DFT results

formula & symmetry & case & experiment & functional & remark & result \\
\hline
rock-salt LuSe & Fm-3m & - & volume 21.67 Å³/atom (diffraction) & r2SCAN & - & volume 22 Å³ per atom \\
stannite-type Cu$_2$FeGeSe$_4$ & - & - & - & r2SCAN & - & bulk modulus 68 GPa \\
orthorhombic La$_6$Rh$_5$ & Pnnm, orthorhombic & (210) facet & - & r2SCAN & - & surface energy 1.0 J/m² \\
orthorhombic Fe$_5$NiAl$_6$ & Cmmm, orthorhombic & - & - & r2SCAN & metallic, and in good metals electrons carry most of the heat & bulk over shear modulus 1.95; longitudinal sound speed 6.50 km/s; transverse sound speed 3.59 km/s; mean sound speed 4.00 km/s; Debye temperature 512 K; minimum lattice thermal conductivity 1.4 W/(m K) \\
tetragonal Mg$_2$Rh$_5$SiB$_2$ & P4/mbm, tetragonal & - & - & r2SCAN & - & volume 12 Å³ per atom \\
EuPdSb & Pnma & - & - & r2SCAN & - & log moment slope with log volume 0.03; hydrostatic bulk modulus 74.3 GPa \\
orthorhombic C$_8$H$_{16}$Br$_4$S$_4$Sn & Cmcm, orthorhombic & - & - & r2SCAN+rVV10 & - & electron density of states mass 1.2 m_e; effective density of conduction states at 300 K 3.3e+19 per cm³; distance to the next conduction band 0.00 eV; hole mass 6.5 m_e; hole density of states mass 8.0 m_e; effective density of valence states at 300 K 5.7e+20 per cm³ \\
amorphous Al38Sn35In27 oxide & - & - & - & r2SCAN+rVV10 & a learned potential made the glass & density 5.61 g/cm³ \\
hexagonal BaPbSe$_2$ & P6$_3$/mmc, hexagonal & - & - & r2SCAN & - & lowest optical phonon at the zone centre (negative if imaginary) 27.35 cm⁻¹ \\
monoclinic BaSrCoN$_2$ & C2/m, monoclinic & - & - & r2SCAN & - & bulk modulus 44 GPa \\
clinopyroxene CaCoSi$_2$O$_6$ & - & - & - & r2SCAN+U & - & highest phonon frequency 1143 cm-1; highest longitudinal phonon frequency at gamma 1118 cm-1; mean phonon frequency 462 cm-1; Debye temperature of the mean phonon frequency 886 K; widest phonon gap 156 cm-1; zero point energy 85.9 meV/atom \\
SrSbO2Cl & Cmcm & at 300 K & - & r2SCAN & - & lattice thermal conductivity 4.6 W/(m K); isotopically pure lattice thermal conductivity 4.6 W/(m K); lattice thermal conductivity in 100 nm grains 3.6 W/(m K); lattice thermal diffusivity 2.4 mm²/s; isochoric heat capacity 1.89 MJ/(m³ K); heat capacity weighted anharmonic linewidth percent of frequency 2.3 \\
tetragonal Ga$_2$SiSe & I-42d, tetragonal & - & - & r2SCAN & - & distance to the next valence band 0.00 eV \\
C15 NbCr2 & Fd-3m & at 3 GPa & - & SCAN & - & density of states within about 0.2 eV of the Fermi level 1.040 states/eV per atom \\
tetragonal Tl$_2$TeI$_2$Cl$_4$ & I4/m, tetragonal & - & - & r2SCAN+rVV10 & - & energy above hull 8 meV/atom; cohesive energy 2.53 eV/atom; density 5.37 g/cm³; formation energy with spin-orbit coupling -0.775 eV/atom \\
wolframite InTaO$_4$ & - & - & - & SevenNet-l3i5 (machine-learned potential) & - & energy of formation -2.4 eV per atom \\
triclinic Pd$_{13}$Ge$_2$ & P-1, triclinic & - & - & r2SCAN+rVV10 & - & shear modulus 36 GPa; Young's modulus 101 GPa \\
monoclinic AgVOF$_4$ & P2$_1$/c, monoclinic & - & - & r2SCAN & - & r2SCAN gap without the coupling 1.81 eV \\
m-ZrO$_2$ & - & germanium substituting for zirconium adjacent to magnesium substituting for zirconium & - & PBE0 & - & transition level above valence band (-2/-4) 4.40 eV \\
monoclinic Bi$_3$InSn$_2$Se$_8$ & C2/m, monoclinic & - & - & r2SCAN + SOC & The undoped crystal's own electrons and holes change the coefficient by 10 μV/K or more up to 10²⁰ per cm³ at 300 K, up to 10²⁰ at 600 K and up to 10²¹ at 900 K, and the second set's often at heavier doping and lower temperature too. Those values, of which some even have their sign reversed, hang on the gap, and on giving electrons and holes the same relaxation time. r2SCAN usually makes a gap too narrow. HSE06 gives these bands a gap of 0.08 eV & undoped Seebeck coefficient (best conducting, 300 K) -97 μV/K; undoped Seebeck coefficient (best conducting, 900 K) -67 μV/K; undoped Seebeck coefficient (second, 300 K) -98 μV/K; undoped Seebeck coefficient (second, 600 K) -83 μV/K; undoped Seebeck coefficient (second, 900 K) -72 μV/K \\
rhombohedral HfSeH$_2$ & R-3m, rhombohedral & ε$_{biax}$ = -3% in the (0001) plane & - & HSE06+D3 & - & volume 12 Å³ per atom \\
monoclinic Sr$_2$MgPt$_2$In$_3$ & Cm, monoclinic & - & - & r2SCAN & - & absorption of a small sphere in water (400 to 700 nm) 19 μm²/μm³; absorption of a small sphere in water (700 to 1350 nm) 6.5 μm²/μm³ \\
monoclinic Ge$_5$C$_3$ & Cm, monoclinic & ε$_{biax}$ = +2% in the (001) plane & - & PBEsol & without LO-TO splitting & top optical phonon 916 cm⁻¹ \\
Sn2TeSe6 & C2/m & Sn on Se's site, site 4i at 0.5 0 0.74 & - & r2SCAN+rVV10 with HSE06 band edges & further charges may be stable & transition level above valence band (+4/+2) 0.32 eV; transition level below conduction band (+4/+2) 0.28 eV; transition level above valence band (+2/0) 0.49 eV; transition level below conduction band (+2/0) 0.10 eV \\